Ba5Ti2Tc2O13 (Cmcm) was studied in r2SCAN, where its bulk modulus B_0 equals 150 GPa.
Within PET-OMat-S (machine-learned potential), tetragonal HgPd2Sc3 (P4/mmm) is found to have a bulk modulus B_0 of 95 GPa.
Within r2SCAN+rVV10, Cs2Pt3USe6 (Fmmm) is found to have a bulk modulus B_0 of 28 GPa.
Within r2SCAN, orthorhombic Pt6MnMg5 (Immm) is found to have a bulk modulus B_0 of 143 GPa.
orthorhombic CuNd2RbS4 (Cmcm) was studied in r2SCAN, where its bulk modulus B_0 equals 53 GPa.
Within r2SCAN+U, triclinic FeCa2TeO6 (P-1) is found to have a bulk modulus B_0 of 137 GPa.
Cs4TeO5 (C2) was studied in r2SCAN, where its bulk modulus B_0 equals 26 GPa.
Pd9ZnBi2 (P4/mmm) was studied in r2SCAN, where its bulk modulus B_0 equals 151 GPa.
Within PBEsol, SnSi5 (P3m1) is found to have a bulk modulus B_0 of 79 GPa.
Within PBEsol, cubic SnBa6O8 (Fm-3m) (using the Sr6SnO8 cell parameters) is found to have a bulk modulus B_0 of 162 GPa.
Within r2SCAN, orthorhombic CuIrLa (Imma) is found to have a bulk modulus B_0 of 130 GPa.
Within r2SCAN, orthorhombic RuSb (Pnma) is found to have a bulk modulus B_0 of 158 GPa.
orthorhombic CrTiGe (Pnma) was studied in r2SCAN, where its bulk modulus B_0 equals 116 GPa.
AgCuSbS4 (Imma) was studied in r2SCAN, where its bulk modulus B_0 equals 66 GPa.
Ca3Cu2Ga (P4/mmm) was studied in MACE-MPA-0 (machine-learned potential), where its bulk modulus B_0 equals 38 GPa.
Within r2SCAN+rVV10, rhombohedral GeSe (R-3m) is found to have a bulk modulus B_0 of 24 GPa. In experiments on GeSe (Pnma), the bulk modulus is 37.9 GPa.
orthorhombic Co2AsO5H (Pnnm) was studied in r2SCAN+U, where its bulk modulus B_0 equals 91 GPa.
orthorhombic SrTeSe2 (Pmn21) was studied in r2SCAN+rVV10, where its bulk modulus B_0 equals 29 GPa.
orthorhombic VOF3 (Imm2) was studied in r2SCAN+rVV10, where its bulk modulus B_0 equals 31 GPa.
cubic Al2Ti6O (Fm-3m) was studied in r2SCAN, where its bulk modulus B_0 equals 143 GPa.
Within r2SCAN, orthorhombic W2TaB (Pmmn) is found to have a bulk modulus B_0 of 312 GPa.
Within r2SCAN, monoclinic ScY2Cs3Se3S3 (Cm) is found to have a bulk modulus B_0 of 42 GPa.
Within r2SCAN, ternesite (Ca5Si2O12S) is found to have a bulk modulus B_0 of 80 GPa.
monoclinic HgPdTl2I6 (C2/m) was studied in SevenNet-l3i5 (machine-learned potential), where its bulk modulus B_0 equals 7 GPa.